Computed values

DFT (r2SCAN) predicts that TbPdCu4 (space group P-6m2) has a formation energy per atom of -0.33 eV per atom.

r²SCAN+rVV10 gives In0.09Ge0.08Sb0.12Se0.71 glass (remark: a learned potential made the glass) a mass density of 4.796 g/cm^3, a Young's modulus of 19.135 GPa, an average coordination number of 2.720, a mean bond length of 2.549 Å and an energy of formation ΔE_f of -0.207 eV per atom.

DFT-PBEsol gives RbKMgGeO4 (space group I-4) a static ε_r of 11.1.

DFT (r2SCAN) gives AgAuGa (space group P-6m2) a quadrupole asymmetry parameter for silver of 0.00, a principal EFG component V_zz at the Ga site of 8.23 ×10²¹ V/m², a quadrupole asymmetry parameter for gallium of 0.00, a Ga quadrupolar coupling magnitude of 34.0 MHz and a Ga NQR frequency ν_NQR (highest line) of 17.0 MHz.

AM05 gives MnCo2Ge (space group Fm-3m) a lowest zone-center optical phonon frequency (negative if imaginary) of 227.1 cm-1.

DFT-PBEsol predicts that KNaLi2Te2 (space group P4mm) has an electron band mass of 0.24 m0.

MACE-MPA-0 (machine-learned potential) predicts that rock-salt ScN (space group Fm-3m) ((001) in-plane biaxial strain of -0.5%) (remark: without LO-TO splitting) has a highest phonon wavenumber at q = 0 (without LO–TO splitting) of 301 cm-1. Measurements on ScN (Fm-3m) find a highest zone-centre phonon of 340.7 cm⁻¹ (film, spectroscopic ellipsometry).

hybrid DFT (HSE06) predicts that a pair made of strontium on the lanthanum site and an oxygen-site vacancy in hexagonal La2O3 (remark: the host may rearrange around Sr_La(+1)) has a pairing energy (Fermi level at the host's own trapped hole's level, > 0 is attractive) of 0.03 eV.

r²SCAN+rVV10 gives α-K2Hg3Sn2S8 an occupation n_5p per Sn atom of 2.0, an occupation n_3p per S atom of 4.8 and a sulfur 3p band centre (filled states only, valence band top at zero) of -2.24 eV.

DFT-PBEsol predicts that CaLu2Ru (space group P4/mmm) (in the unit cell of CaY2Ru) (remark: doubtful) has a Fermi velocity averaged over the Fermi surface of 2.915 10⁵ m/s.

r²SCAN+rVV10 predicts that KBiPo2 (space group R-3m) has a shortest Bi–Po bond length of 3.23 Å and a shortest K–Po bond length of 3.58 Å.

B1WC gives SrBiFeSnO6 (space group R3) (remark: not the ground state) a highest spin moment of any atom of 4.144 μB.

DFT (r2SCAN) gives Ba3SrTa2O9 (space group P-3m1) (+2.4% biaxial strain in (10-10), no Poisson relaxation) a computed energy band gap of 3.94 eV.

DFT (r2SCAN) gives IrSe2 (space group Pnma) a plasma energy of 2.19 eV, a √⟨v_F²⟩ of 3.83 ×10⁵ m/s, an interconnect figure of merit ρλ of 43.1 ×10⁻¹⁶ Ω m², a smallest principal plasma frequency of 0.86 eV, a maximum plasma energy ħω_p of 3.00 eV and a ρ × λ (best axis) of 24.3 ×10⁻¹⁶ Ω m².

DFT (r2SCAN) predicts that ScBO3 (space group Cmcm) has a ρ of 3.63 g/cm^3, a signed distance to the hull of all other phases (positive above) of 28 meV atom⁻¹ and an atomisation energy per atom of 6.99 eV per atom. As measured, ScBO3 (calcite, R-3c) has a density of 3.47 g/cm³ (X-ray).

hybrid DFT (HSE06) predicts that Ba4CaTe5 (space group I4/mmm) (in the unit cell of Sr4CaTe5) has an average nearest-neighbor distance ⟨d_NN⟩ of 3.246 Å and a mean bond length between the Ba site and its 6 nearest neighbours of 3.335 Å.

r²SCAN, with independent particles gives Tm10Pb4C3 (space group I4/mmm) a film extinction coefficient at 193 nm of 1.99 and a Re(ñ) of the film at 193 nm of 1.00.

DFT (r2SCAN) gives Li2CaNpS4 (space group I-4m2) a computed E_g (direct) of 1.34 eV.

r²SCAN+rVV10 gives K3Y2PuSe6 (space group C2/m) an energy above the convex hull of 1 meV atom⁻¹, an atomisation energy per atom of 4.60 eV per atom, a ρ of 4.83 g/cm^3 and a formation energy per atom including spin-orbit coupling of -1.976 eV per atom.

DFT (r2SCAN) gives AgPd4O8 (space group C2/m) a computed energy band gap of 0.00 eV.

r²SCAN+rVV10 gives CsKHgCl4 (space group P2_1/m) a shortest Hg–Cl bond length of 2.47 Å, a shortest K–Cl bond length of 3.12 Å and a shortest Cs–Cl bond length of 3.35 Å.

hybrid DFT (HSE06) predicts that Pt4Te4SSe3 (space group Cm) (on the lattice of Sn4Te4SSe3) has a computed energy band gap of 0.00 eV.

DFT (r2SCAN) predicts that NaNiVO4 (space group P4_122) has a magnetic moment per atom of 0.00 Bohr magnetons per atom.

DFT (r2SCAN) gives Ga on SiGe(001) an interfacial energy γ of 0.69 J m⁻².